First-principles data

* CoAl3O6 (R3, rhombohedral): DFT-HSE06 calculated band gap 4.77 eV
* Ba2Sb2O7 (C2/m, monoclinic): DFT-PBEsol mean electron mass 0.54 m_e
* monoclinic Pt3Si, (001)-plane biaxial strain: +1.5%: DFT-r2SCAN longest distance from Pt to its first shell of neighbours 3.134 Å, strain normal to the (001) plane -1.867 %
* Ti3VC2P2 (P-3m1, trigonal), uniaxial strain ∥ [0001]: +1.2%: r²SCAN+D3(BJ) calculated band gap 0.00 eV
* YMnAl11 (C2/m, monoclinic): DFT-r2SCAN bulk modulus 87 GPa
* VB2 (R-3m, rhombohedral), fixed WB2 cell: DFT-PBEsol density of states within about 0.2 eV of the Fermi level 0.549 states/eV per atom, mean Fermi velocity 3.957 10⁵ m/s
* Sc2RhPdAl4 (Amm2, orthorhombic): DFT-r2SCAN colour CIELAB (L*) 77, colour CIELAB (a*) 2, colour CIELAB (b*) 5, colour CIELAB (C*) 5
* Pnma Nb2C(011) on I-42d CdGeAs2(100): r²SCAN+rVV10 shortest distance across 2.50 Å, interface dipole -0.29 eV
* P2Zn2O7/4H-SiC insulator-semiconductor interface: dielectric-dependent PBE0 (remark: a learned potential made the glass) calculated insulator gap 7.562 eV
* GaSb (P2/m, monoclinic), fixed GaBi cell: DFT-r2SCAN density of states within about 0.2 eV of the Fermi level 0.467 states/eV per atom, mean Fermi velocity 9.727 10⁵ m/s
* LaCuSb (P63/mmc): MACE-MPA-0 (machine-learned potential) lowest optical phonon at the zone centre (negative if imaginary) 42.11 cm⁻¹
* tetragonal SrZrO3: DFT-r2SCAN gap slope with pressure 24.7 meV/GPa, calculated gap slope with log volume -3.84 eV, hydrostatic bulk modulus 155 GPa; vs experiment: SrZrO3 (Pnma): bulk modulus 157 GPa (powder, quoted from McKnight et al. and Knight and Bull)
* Si2CAs4 (Aea2): DFT-HSE06 calculated band gap 0.37 eV
* Rb2NaBiCl6 (P21/c, monoclinic): r²SCAN+rVV10 shifted to the HSE06 gap onset of direct absorption at 1 per μm 4.97 eV, calculated onset above band gap 0.14 eV, onset of direct absorption at 10 per μm 5.07 eV, direct absorption at 589 nm 0.00 per μm, efficiency of an ideal solar cell 0.5 μm thick by direct absorption 0.0 %
* NaNbO3 (Pmn21, orthorhombic): DFT-r2SCAN distance to the next valence band 0.00 eV
* Li2AgLaCl6 (R3): DFT-r2SCAN calculated band gap 3.87 eV